Simulation summary

Calculations on CaAgVO4 in P21/m with HSE06 yield a calculated least direct gap of 4.42 eV and a calculated band gap with spin-orbit coupling of 4.30 eV.
With HSE06, we obtain for AlCrO3 in R-3 a calculated least direct gap of 5.36 eV.
Calculations on RbAgIn2O4 in P63/mmc with HSE06 yield a calculated least direct gap of 3.11 eV and a calculated band gap with spin-orbit coupling of 2.17 eV.
Calculations on AgGa2AsSe2 in I-4m2 with r2SCAN+rVV10 yield a calculated least direct gap of 0.37 eV.
Calculations on K3Ce2ZrS6 in C2/m with HSE06 yield a calculated least direct gap of 0.69 eV.
Calculations on RbSrBiCl6 in P-31c with HSE06 yield a calculated least direct gap of 5.36 eV, a calculated band gap with spin-orbit coupling of 4.05 eV and a calculated least direct gap with spin-orbit coupling of 4.07 eV.
Calculations on Bi2AmO4Br in P4/mmm with HSE06 yield a calculated least direct gap of 1.35 eV.
Calculations on C4H10CaN2O5 in P-1 with HSE06 yield a calculated least direct gap of 6.38 eV and a calculated band gap with spin-orbit coupling of 6.30 eV.
Calculations on CsTcH2F8 in P-1 with HSE06 yield a calculated least direct gap of 2.35 eV.
Calculations on Sr3ScBi3 in C2/m with HSE06 yield a calculated least direct gap of 1.34 eV, a calculated band gap with spin-orbit coupling of 0.85 eV and a calculated least direct gap with spin-orbit coupling of 1.12 eV.
Calculations on gadolinium orthogallate (GdGaO3) in R-3c with r²SCAN yield a calculated least direct gap of 4.58 eV.
With HSE06, we obtain for FrMg4P3 in P4/mmm a calculated least direct gap of 2.09 eV, a calculated band gap with spin-orbit coupling of 1.96 eV and a calculated least direct gap with spin-orbit coupling of 2.06 eV.
Calculations on BaSb2Xe5F22 in Fmmm with HSE06 yield a calculated least direct gap of 4.92 eV, a calculated band gap with spin-orbit coupling of 4.59 eV and a calculated least direct gap with spin-orbit coupling of 4.71 eV.
With HSE06, we obtain for RbPaAs2 in R-3m a calculated least direct gap of 1.99 eV, a calculated band gap with spin-orbit coupling of 1.86 eV and a calculated least direct gap with spin-orbit coupling of 1.95 eV.
Calculations on La2FeRhO6 in P21/c with r2SCAN+U yield a calculated least direct gap of 1.61 eV.
Calculations on Ba2YInSe5 in Cmc21 with GW (G0W0 from r2SCAN) yield a calculated least direct gap of 2.52 eV, a quasiparticle weight at valence top of 0.77, a quasiparticle weight at conduction bottom of 0.80, a calculated band gap with spin-orbit coupling of 2.42 eV and a calculated least direct gap with spin-orbit coupling of 2.42 eV. Measurements on it find a band gap of 2.31 eV (powder, diffuse reflectance).